KFeMo2O8 (space group No. 164)
functional: DFT (r2SCAN)
formation enthalpy: -2.08 eV atom⁻¹

V4HO5 (space group No. 5)
functional: hybrid DFT (HSE06)
formation enthalpy: -2.34 eV atom⁻¹

YPtSb (yttrium platinum antimonide) (space group No. 186), without spin polarization
functional: DFT (PBE)
formation enthalpy: -1.17 eV atom⁻¹

CdFeO3 (space group No. 167)
functional: r2SCAN+U
formation enthalpy: -1.29 eV atom⁻¹

Li6Mg3Bi4 (space group No. 160)
functional: DFT (r2SCAN)
formation enthalpy: -0.55 eV atom⁻¹

K2CuAuCl6 (space group C2/m)
functional: r2SCAN+rVV10
formation enthalpy: -1.27 eV atom⁻¹

In3P2As (space group No. 119)
functional: PET-OMat-S (machine-learned potential)
formation enthalpy: -0.23 eV atom⁻¹

ReO2 (rhenium dioxide) (space group No. 87)
functional: DFT (r2SCAN)
formation enthalpy: -1.50 eV atom⁻¹
lab value: ReO2 (phase not stated): formation enthalpy -423 kJ/mol (298 K)

Ac2Pt (space group No. 62)
functional: DFT (r2SCAN)
formation enthalpy: -0.82 eV atom⁻¹

BaMgBi2 (space group No. 139)
functional: DFT (LDA)
formation enthalpy: -0.72 eV atom⁻¹

HfPd3 (space group No. 221)
functional: DFT (r2SCAN)
formation enthalpy: -0.88 eV atom⁻¹
lab value: HfPd3 (P63/mmc): formation enthalpy -354 kJ/mol (powder, direct synthesis calorimetry)

Ba2NiSi2 (space group No. 63)
functional: DFT (r2SCAN)
formation enthalpy: -0.48 eV atom⁻¹

RaAg2S2 (space group No. 164)
functional: DFT (r2SCAN)
formation enthalpy: -0.97 eV atom⁻¹

rhombohedral molybdenum diboride
functional: DFT (r2SCAN)
formation enthalpy: -0.45 eV atom⁻¹
lab value: MoB2 (hexagonal, P6/mmm): formation enthalpy -96.3 kJ/mol (298 K)

Pt6Be2Al7 (space group No. 148)
functional: DFT (r2SCAN)
formation enthalpy: -0.96 eV atom⁻¹

NbWB (space group No. 63)
functional: DFT (PBE)
formation enthalpy: -0.52 eV atom⁻¹

InCrO3 (space group No. 148)
functional: r2SCAN+U
formation enthalpy: -2.12 eV atom⁻¹

tetradymite-type Sb2SeTe2 (space group R-3m)
functional: DFT (r2SCAN)
remark: doubtful: it includes the strain energy of another functional's geometry
formation enthalpy: -0.18 eV atom⁻¹

La2NiPt (space group Amm2)
functional: DFT (r2SCAN)
formation enthalpy: -0.76 eV atom⁻¹

LiHgN (space group No. 216)
functional: PET-OMAD-S (machine-learned potential)
formation enthalpy: 0.26 eV atom⁻¹

gamma-VH2 (space group Fm-3m)
functional: DFT (PBE)
formation enthalpy: -0.21 eV atom⁻¹

Rb2SF6 (space group No. 160)
functional: DFT (r2SCAN)
formation enthalpy: -2.23 eV atom⁻¹

Pt2Al2Sn (space group No. 194)
functional: DFT (r2SCAN)
formation enthalpy: -0.84 eV atom⁻¹

WMo4B3 (space group No. 140)
functional: DFT (PBE)
formation enthalpy: -0.34 eV atom⁻¹

Th2MnSi2 (space group P4/mbm)
functional: DFT (r2SCAN)
formation enthalpy: -0.57 eV atom⁻¹

double perovskite barium nickel tungstate
functional: DFT (PBE)
formation enthalpy: -2.30 eV atom⁻¹

CsCl-type uranium monobismuthide
functional: DFT (PBE)
formation enthalpy: 0.10 eV atom⁻¹
lab value: UBi (Fm-3m): formation enthalpy -17.6 kcal/mol (298 K)

Cs2TlBiH2 (space group No. 44)
functional: DFT (r2SCAN)
formation enthalpy: -0.25 eV atom⁻¹

Sc3Ru2Ag3 (space group P4/mmm)
functional: DFT (r2SCAN)
formation enthalpy: -0.43 eV atom⁻¹

Mn3NiN (manganese nickel nitride) (space group No. 123)
functional: DFT (r2SCAN)
formation enthalpy: -0.25 eV atom⁻¹

Li2ZnMo2N4 (space group P31m)
functional: DFT (r2SCAN)
formation enthalpy: -0.49 eV atom⁻¹

Ag2HfSe3 (space group No. 12)
functional: r2SCAN+rVV10
formation enthalpy: -0.75 eV atom⁻¹